crystal; space group; case; method; remark; maximum zone-center phonon frequency (no LO-TO splitting) [1/cm]; measured
orthorhombic YBO3; Cmcm; -; r²SCAN; without LO-TO splitting; 1207; -
cubic Mg8Pt4B; Fd-3m; -; r²SCAN; without LO-TO splitting; 505; -
trigonal Pt3Au2Cu; P-3m1; -; GGA-PBEsol; without LO-TO splitting; 245; -
ZrTiO4; P-421m; -1% uniaxial strain along [001]; GGA-PBEsol; without LO-TO splitting; 784; unstrained ZrTiO4 (alloy, Pbcn): highest zone-centre phonon 799 cm⁻¹ (Raman spectroscopy)
orthorhombic Hf3ZrN4; Cmmm; -; GGA-PBEsol; without LO-TO splitting; 538; -
cubic La3YO; Pm-3m; at 1.5 GPa; AM05; without LO-TO splitting; 304; -
orthorhombic BaPdO2; Cmcm; -; r²SCAN; "has imaginary modes; without LO-TO splitting"; 536; -
monoclinic Ca3ZrSi2O9; P2_1/c; -; r²SCAN; without LO-TO splitting; 1048; -
Li2WO3(TeO3); P21/c; -; r²SCAN; without LO-TO splitting; 957; -
chalcopyrite AgAlS2; I-42d; +1.2% biaxial strain in the (001) plane; r²SCAN; without LO-TO splitting; 442; -
Nb3WAl2C2; P3m1; -; HSE12s; without LO-TO splitting; 681; -
NaAgAl2S4; I-4; +2% biaxial strain in the (001) plane; HSE; without LO-TO splitting; 445; -
Rh2O3(II)-type Fe2O3; -; -; PBEsol+U; without LO-TO splitting; 635; Fe2O3 (corundum-type alpha, R-3c): highest zone-centre phonon 614 cm⁻¹ (powder, Raman)
tetragonal TaPt; P4/mmm; -; GGA-PBEsol; without LO-TO splitting; 162; -
monoclinic MgZn3S4; Pm; -; r²SCAN; without LO-TO splitting; 370; -
orthorhombic Sn3Si6C; Imm2; at 2 GPa; GGA-PBEsol; without LO-TO splitting; 502; -
TiNi6Si; P4/mmm; -; PET-OMat-S (machine-learned potential); without LO-TO splitting; 307; -
orthorhombic Cs2TiSe3; Cmcm; -1% biaxial strain in the (010) plane; GGA-PBEsol; without LO-TO splitting; 351; -
orthorhombic Cs2Rb2NiPdSe4; Pmm2; -; PET-OMat-S (machine-learned potential); without LO-TO splitting; 245; -
monoclinic C7Si5; Pm; -; GFN1-xTB (tight binding); without LO-TO splitting; 1045; -
GeTiN2O; I4mm; -; SevenNet-0 (machine-learned potential); without LO-TO splitting; 802; -
orthorhombic LuBiS3; Pnma; -; r²SCANh; without LO-TO splitting; 328; -
monoclinic Mg4NiO5; C2/m; -; r²SCAN+U; without LO-TO splitting; 602; -
triclinic Bi2AlSe2BrCl4; P-1; -; r²SCAN+rVV10; without LO-TO splitting; 512; -